Simulation summary

At the r2SCAN level, Hf<sub>2</sub>CoCuSn<sub>2</sub> [P3m1, #156] shows a magnetic moment of 0.00 μB per atom.

At the r2SCAN level, cubic Laves phase UOs<sub>2</sub> shows a magnetic moment of 0.67 μB per atom.

According to r2SCAN+rVV10, CsYCoS3 [Cmcm] has a magnetic moment of 0.00 μB per atom.

According to r2SCAN, Y<sub>2</sub>Ir<sub>3</sub>Cu [R-3m, #166] has a magnetic moment of 0.00 μB per atom.

According to r2SCAN, the strontium zinc iridium oxide Sr2ZnIrO6 [I4/m] has a magnetic moment of 0.00 μB per atom.

At the r2SCAN+rVV10 level, Bi<sub>2</sub>IrSe<sub>5</sub> [P-1, #2] shows a magnetic moment of 0.00 μB per atom.

At the r2SCAN level, TaMo8Fe [P4mm] (remark: the magnetic order is undecided) shows a magnetic moment of 0.23 μB per atom.

According to r2SCAN, Co5Ni [Pm] has a magnetic moment of 1.60 μB per atom.

According to r2SCAN+rVV10, LaNdTe<sub>3</sub> [Pnma, #62] (remark: 4f moments left out) has a magnetic moment of 0.00 μB per atom.

Experimentally, unstrained MnCoGe (orthorhombic TiNiSi-type, Pnma) has a saturation moment per atom of 1.287 μB (literature measurement). At the r2SCAN level, TiNiSi-type MnCoGe (+3.38% [100]/[001] shear strain) shows a magnetic moment of 1.32 μB per atom.

At the r2SCAN level, K<sub>3</sub>MnO<sub>3</sub> [P2<sub>1</sub>/c, #14] shows a magnetic moment of 0.00 μB per atom.

According to r2SCAN, LiO<sub>2</sub> [Immm, #71] has a magnetic moment of 0.00 μB per atom.

According to PBEsol, the (110) surface of RhCo4 [I4/mmm] (7.2 Å film) has a magnetic moment of 1.55 μB per atom.

According to r2SCAN+rVV10, BaBiO(BO<sub>3</sub>) [Pnma, #62] has a magnetic moment of 0.00 μB per atom.

According to r2SCAN, LiMgRhO<sub>4</sub> [Imma, #74] has a magnetic moment of 0.00 μB per atom.

At the PBEsol level, RuCoPbO<sub>6</sub> [P312, #149] (under an applied pressure of 2 GPa) shows a magnetic moment of 0.11 μB per atom.